Calculated properties

1. HfIr2TiY (space group I-4m2): DFT-r2SCAN heat of formation -0.88 eV per atom
2. glaserite-type Cs3Mo2NaO8(0001) surface, a half-occupied layer of Cs termination above O: DFT-r2SCAN occupied surface-state energy relative to the VBM 0.12 eV, isotropic part of the surface stress tensor (positive for tension) 0.0 N/m
3. Au12MgZn6 (space group R-3): DFT-r2SCAN mean Mg Bader volume 5.7 Å^3, mean Au Bader volume 19.7 Å^3, mean Zn Bader volume 11.7 Å^3
4. As4La2NiPd3 (space group P-4m2): DFT-r2SCAN L* 73, a* -1, b* coordinate in CIELAB colour space 0.00, C* value in CIELAB color space 1
5. BaTa2O3(AsO4)2 (space group R-3m): DFT-r2SCAN (remark: has imaginary modes) largest imaginary phonon frequency -81 cm^-1, highest lattice vibrational frequency 1077 cm^-1, frequency of the uppermost LO branch as q → 0 1076 cm^-1
6. HgK2Se (space group Fm-3m): GW (G₀W₀@HSE06) theoretical energy band gap 2.74 eV
7. Nb2SnC MAX phase (space group P63/mmc): LAK bulk modulus B 156 GPa [measured: bulk modulus 180 GPa (211 MAX phase, hexagonal, powder, 300 K, high-pressure synchrotron XRD in DAC)]
8. triclinic Ag2Mo2O7, O vacancy defect, Wyckoff position 2i (0.17, 0.05, 0.67): r2SCAN with HSE06 band edges (remark: further charges may be stable) number of unpaired spins in charge state +2 0.00, number of unpaired spins in charge state +1 1
9. Hf3O8Zr (space group P-4m2): HSE06@PBE theoretical minimum vertical band gap 6.418 eV
10. Ag2GeHgSe4 (space group I-42m): DFT-HSE06 theoretical smallest direct gap 0.50 eV
11. N2SSc3 (space group P6_3/mmc): DFT-r2SCAN 3d-projected electron count per Sc site in the occupied bands 1.5, barycentre of the filled part of the Sc 3d band referenced to the Fermi energy -3.74 eV, 2p-projected electron count per N site in the occupied bands 4.3, barycentre of the filled part of the N 2p band referenced to the Fermi energy -4.19 eV, 3p-projected electron count per S site in the occupied bands 4.8, barycentre of the filled part of the S 3p band referenced to the Fermi energy -4.83 eV
12. Ce2KTe6 (space group Amm2): r2SCAN+rVV10 magnetization M 0.00 μB/atom
13. Sr2TbAlSe5 (space group Cmc21), Co on Al's site, in the growth that favours it most: r2SCAN+rVV10 with HSE06 band edges defect formation energy ΔHD,q (q = +2, EF = EV) 0.89 eV, defect formation energy ΔHD,q (q = +1, EF = EV) 0.60 eV, defect formation energy ΔHD,q (q = 0, EF = EV) 0.75 eV, defect formation energy ΔHD,q (q = -1, EF = EV) 1.51 eV, defect formation energy ΔHD,q (q = -2, EF = EV) 3.88 eV
14. Br4KMnTl (space group P2_1/m): r2SCAN+U+rVV10 convex hull distance ΔE_hull 45 meV/atom, volumetric mass density 4.42 g/cc, ΔHf (incl. SOC) -1.321 eV per atom
15. amorphous In-Zn-Ga-O (cation ratio In:Zn:Ga = 38:36:26): r2SCAN+rVV10 (remark: a learned potential made the glass) gravimetric density 6.064 g/cc, elastic modulus 108.875 GPa, mean cation coordination number 4.863, mean bond distance 2.042 Å, per-atom formation energy -1.770 eV per atom
16. MoTaW2 (space group C2/m): DFT-PBEsol mean atomic volume 16.0 A^3/atom
17. Cs (space group P63/mmc): DFT-r2SCAN volumetric mass density 1.77 g/cc [measured: Cs (phase not stated): density 1.9 g/cm³ (solid phase)]
18. NiRu6Ta5 (space group Immm), neutral antisite Ni on the Ru sublattice (next to 1 Ni, 5 Ru and 7 Ta), simulation box of 24 atoms: DFT-r2SCAN density of states within about 0.4 eV of the Fermi energy 0.596 states/eV per atom
19. Gd2MnO7Sb (space group Imma): r2SCAN+U saturation magnetisation μ_0M_s 0.93 T
20. cubic O3Y2: BLYP theoretical smallest direct gap 4.19 eV [measured: band gap 5.6 eV (approximate)]
21. BaBeSiO4 (space group Cm), electrons: HSE06 with spin–orbit coupling peak τ-scaled power factor σS²/τ at 300 K 2.9 ×10¹⁰ W/(m K² s), peak τ-scaled power factor σS²/τ at 600 K 7.9 ×10¹⁰ W/(m K² s), peak τ-scaled power factor σS²/τ at 900 K 14 ×10¹⁰ W/(m K² s)
22. AsCuSe (space group Pnma): DFT-HSE06 theoretical smallest direct gap 0.23 eV, bandgap calculated with spin–orbit coupling (SOC) 0.09 eV, theoretical minimum direct band gap with spin-orbit coupling 0.16 eV
23. GeMnZn (space group P4/nmm): PBEsol+DMFT at 600 K with a fixed double counting, paramagnetic paramagnetic DMFT band gap 0.0 eV, largest instantaneous local magnetic moment along one axis from DMFT 3.01 μB, largest long-lived local moment along one axis in paramagnetic DMFT 2.59 μB
24. NaAg5F6 (space group C2/m): DFT-r2SCAN hole effective mass along a direction 3° from [10−1] 0.89 m₀, hole effective mass along a direction 9° from [101] 7.3 m₀, hole effective mass along the b axis 9.3 m₀
25. Nb4Ta(001) surface (space group I4/m), film thickness 4.9 Å: r2SCAN+D3(BJ)-ATM electron work function 3.66 eV
26. AuMg on top of amorphous ZrO2: DFT-r2SCAN (remark: a learned potential made the glass) work function of the separated electrode 3.54 eV, rigid work of separation 1.91 J/m²
27. AlB2GaSb4 (space group Pmm2), biaxially strained by +1% in the (001) plane: PET-OMat-S (machine-learned potential) lowest ω_opt(Γ) (< 0 if imaginary) 63.97 cm^-1
28. ZrS2 on PtSeS: r2SCAN+rVV10 binding energy between the layers 14.4 meV/Å^2, van der Waals gap 3.27 Å, interface dipole Δ 0.0204 eV
29. Y2AgAu2 (space group P4/mbm): DFT-r2SCAN reflection dip wavelength λ_dip 440 nm, reflectivity at the dip 35 %
30. orthorhombic Ba2PdF6 (100)/hexagonal BaAgP (10-10) heterojunction: r2SCAN+rVV10 with HSE06 band edges valence band offset of Ba2PdF6 with respect to BaAgP -3.19 eV, conduction band offset of Ba2PdF6 with respect to BaAgP 0.0968 eV
31. clinoenstatite-type GeMgO3, electrons: HSE06 with spin–orbit coupling peak τ-scaled power factor σS²/τ at 300 K 2.5 ×10¹⁰ W/(m K² s), peak τ-scaled power factor σS²/τ at 600 K 7.0 ×10¹⁰ W/(m K² s), peak τ-scaled power factor σS²/τ at 900 K 13 ×10¹⁰ W/(m K² s)
32. LiNaS4Sc2 (space group P3m1), periodic 1/1 multilayer: DFT-r2SCAN volumetric mass density 2.661 g/cc, average nearest-neighbour interatomic distance 2.632 Å, length of lattice vector a 3.715 Å, unit-cell parameter c 12.96 Å, average bond length from Na to its 6 closest atoms 2.835 Å, average bond length from Li to its 6 closest atoms 2.749 Å